Computed values

crystal, space group, system, method, remark, result, experimental value
chalcopyrite ZnSiAs2, -, -, r2SCAN, -, volume per atom 21.5 Å^3/atom, -
orthorhombic BeZn2O3, Imm2, vanadium replacing zinc, r2SCAN with HSE06 band edges, further charges may be stable, ZPL (e⁻ capture at q = +2) 1.83 eV; relaxation energy for electron capture in charge state +2 1.03 eV; average phonon energy ⟨ħω⟩ for electron trapping at a defect of charge +2 76 meV; lower-bound estimate of the Huang–Rhys parameter S for electron trapping in charge state +2 13.4; classical energy barrier to non-radiative electron capture by the defect in charge state +2 0.16 eV; vertical emission energy for radiative electron capture by the +2 state 0.81 eV, -
γ′-Cu3Al(100)/cubic GaAs(110) interface, -, -, r2SCAN+rVV10, this method failed a lab check: work of separation, separation work 1.40 J m-2, -
skutterudite CoSb3, -, -, HSE06, -, theoretical lowest direct bandgap 0.79 eV, band gap = 0.23 eV (skutterudite)
tetragonal AlSnY2C, P4/mmm, -, PET-OMat-S (machine-learned potential), -, wavenumber of the lowest-lying optical phonon at the Brillouin zone centre (negative if imaginary) 65.98 cm-1, -
orthorhombic TaAuTe5, Cmcm, -, r2SCAN+rVV10, -, average QTAIM atomic volume of Au 22.3 Å³; average QTAIM atomic volume of Ta 14.9 Å³; average QTAIM atomic volume of Te 33.9 Å³, -
monoclinic Zn3AsBr3, Pm, -, r2SCAN+rVV10, -, "conduction-band density-of-states effective mass 0.22 m_0; effective density of states in the conduction band at room temperature 2.6e+18 cm⁻³; energy separation between the two lowest conduction bands 0.73 eV; mh 0.39 m_0; m*_DOS,h 0.89 m_0; effective density of states in the valence band at room temperature 2.1e+19 cm⁻³", -
ScGeS, P4/nmm, -, MACE-MPA-0 (machine-learned potential), -, wavenumber of the lowest-lying optical phonon at the Brillouin zone centre (negative if imaginary) 72.58 cm-1, -
monoclinic Be8Si8Sb15N, C2, -, HSEsol, -, density 4.94 g/cm³; E_compound − E_competing phases 135 meV atom⁻¹, -
cubic CdF2(110)/orthorhombic AlGaN2(100) [wurtzite (11-20)] interface, -, -, r2SCAN+rVV10, -, separation work 2.21 J m-2; smallest cross-interface atomic separation 1.75 angstrom; interfacial dipole -1.15 eV, -
cubic AlZnNi2, Fm-3m, -, r2SCAN, -, volume per atom 11.7 Å^3/atom, -
sulvanite-type TaCu3S4, P-43m, -, HSE06, -, theoretical lowest direct bandgap 3.43 eV; bandgap calculated with spin–orbit coupling (SOC) 2.87 eV, "band gap = 2.83 eV (powder, optical spectroscopy)"